{"formula": "Ag2MgGeTe4", "sg": "I-4", "xc": "r2SCAN's bands fitted to HSE06's (with spin-orbit coupling)", "electronic band gap used (HSE06 hybrid functional, spin-orbit effects included) [eV]": 0.96}
{"formula": "NbV4Ga", "sg": "Cmmm", "xc": "r2SCAN meta-GGA", "shear modulus [GPa]": 66.3, "Young's modulus (Y) [GPa]": 169, "negative ratio of transverse to axial strain": 0.27, "crystallographic density Dx [g/cm^3]": 6.93, "B [GPa]": 123, "universal anisotropy factor AU": 0.49}
{"formula": "Sc5MoN6", "sg": "C2/m", "xc": "r2SCAN meta-GGA", "shear modulus [GPa]": 172, "Young's modulus (Y) [GPa]": 410, "negative ratio of transverse to axial strain": 0.19, "crystallographic density Dx [g/cm^3]": 5.06, "B [GPa]": 222, "universal anisotropy factor AU": 0.01}
{"formula": "LiAlSe2", "sg": "I-42d", "case": "uniaxially strained by -2.4% along [100]", "xc": "DFT (PBEsol)", "electron effective mass [m₀]": 0.35}
{"formula": "MgHg2Cd2Se5", "sg": "I-4m2", "case": "electrons", "xc": "HSE06 + SOC", "Seebeck coefficient at 900 K and a carrier concentration of 1e+18 cm⁻³ [μV/K]": -348, "Seebeck coefficient at 900 K and a carrier concentration of 1e+19 cm⁻³ [μV/K]": -171, "Seebeck coefficient at 900 K and a carrier concentration of 1e+20 cm⁻³ [μV/K]": -56}
{"formula": "PNO", "sg": "I2_12_12_1", "case": "uniaxially strained by +0.8% along [100]", "xc": "HSE06+BSE", "binding energy of the first direct exciton [eV]": 0.998, "lowest optically allowed excitonic transition energy [eV]": 6.225, "refractive index at λ = 589 nm from the Bethe–Salpeter equation": 1.855}
{"formula": "Cs3LuAs2S8", "sg": "P-1", "xc": "r2SCAN+rVV10", "As 4s-band center vs. VBM (occupied states) [eV]": -12.79, "electron occupation of the 4p subshell per arsenic atom": 2.7, "electron occupation of the 3p subshell per sulfur atom": 4.7, "S 3p-band center vs. VBM (occupied states) [eV]": -1.81}
{"formula": "La5YAg6", "sg": "Cmmm", "xc": "r2SCAN meta-GGA", "E_f [eV per atom]": -0.27}
{"formula": "Mn2CoNi9", "sg": "P4/mmm", "xc": "r2SCAN meta-GGA", "average volume per atom [Å³/atom]": 11.0}
{"formula": "CdIn2F4", "sg": "I4/mmm", "xc": "HSE06 hybrid DFT", "computed Eg (monolayer) [eV]": 2.59}
{"formula": "RhCu2In", "sg": "P4/mmm", "case": "+2.4% uniaxial strain along [001]", "xc": "DFT (PBEsol)", "density of electronic states g(E) within roughly 0.2 eV on either side of the Fermi level [states/eV per atom]": 0.229, "Fermi velocity averaged over the Fermi surface [10⁵ m/s]": 6.920, "strain energy Es [meV/atom]": 3.398, "tension-positive uniaxial stress [GPa]": 3.339}
{"formula": "TlBiCoF6", "sg": "P3", "xc": "r2SCAN+U", "E_f [eV per atom]": -2.33}
{"formula": "Ca2Hf2Ge2O9Cl", "sg": "P1", "case": "dopants far apart", "xc": "PET-MAD-S 1.6 (machine-learned potential)", "remark": "doubtful: the cells may differ in a second way, such as a distortion that only some of them made, so their differences needn't come from the stated change", "pair interaction energy E_int (negative values indicate attraction) [eV]": 0.274}
{"formula": "C16H12FeN8", "sg": "C2/c", "xc": "r2SCAN+rVV10", "electron effective mass [m₀]": 5.20}
{"formula": "anti-Ruddlesden–Popper Ca4Bi2O", "case": "silver interstitial (Ag_i)", "xc": "a hydrogen-like model (on r2SCAN+rVV10's band mass)", "remark": "a hydrogen-like estimate", "donor ionization energy ΔED from the conduction band edge [eV]": 0.01, "depth of the deepest CTL from the closest band edge [eV]": 0.01}
{"formula": "Sr2CdBr6", "sg": "P-3", "xc": "r2SCAN meta-GGA", "r2SCAN Eg w/o SOC [eV]": 3.30}
{"formula": "vacancy-ordered double perovskite Cs2TeBr6", "case": "uniaxially strained by -0.75% along [001]", "xc": "HSE06 hybrid DFT", "computed band gap [eV]": 2.81, "experiment": "unstrained Cs2TeBr6 (Fm-3m): optical gap = 1.9 eV (powder, absorption edge)"}
{"formula": "La2Au3InGa4", "sg": "P-4m2", "xc": "r2SCAN meta-GGA", "remark": "metallic, and in good metals electrons carry most of the heat", "Pugh's ratio B/G": 2.36, "speed of longitudinal sound waves [km/s]": 3.86, "sound velocity vT (shear mode) [km/s]": 2.01, "mean acoustic wave velocity [km/s]": 2.25, "Debye temp. [K]": 241, "minimum lattice thermal conductivity [W/(m K)]": 0.57}
{"formula": "ScWCr4", "sg": "F-43m", "xc": "r2SCAN meta-GGA", "E_f [eV per atom]": 0.24}
{"formula": "NbSb4", "sg": "C2/c", "xc": "HISS", "computed band gap [eV]": 0.00}
{"formula": "GeS glass (atomic ratio Ge:S = 41:59)", "xc": "r2SCAN+rVV10", "remark": "a learned potential made the glass; its conductivities tend to be high", "Cahill–Pohl κ_min at 300 K [W/(m K)]": 0.41, "high-temperature limit of the Cahill-Pohl minimum thermal conductivity [W/(m K)]": 0.42, "longitudinal elastic wave speed [km/s]": 3.07, "S-wave velocity [km/s]": 1.74}
{"formula": "VPd3Pt", "sg": "Cmcm", "xc": "r2SCAN meta-GGA", "plasma energy ħω_p [eV]": 3.29, "rms band velocity at the Fermi level [×10⁵ m/s]": 2.65, "ρλ [×10⁻¹⁶ Ω m²]": 13.0, "min. plasma freq. [eV]": 2.40, "largest principal plasma frequency [eV]": 3.82, "ρ0λ along the best axis [×10⁻¹⁶ Ω m²]": 9.87}
{"formula": "MgY2ScC", "sg": "P4/mmm", "xc": "DFT-LDA", "density of electronic states g(E) within roughly 0.4 eV on either side of the Fermi level [states/eV per atom]": 0.935}
{"formula": "K2TiSi3O9", "sg": "R3", "xc": "r2SCAN meta-GGA", "energy above the hull (EAH) [meV/atom]": 5, "E_coh per atom [eV per atom]": 6.03, "crystallographic density Dx [g/cm^3]": 2.73}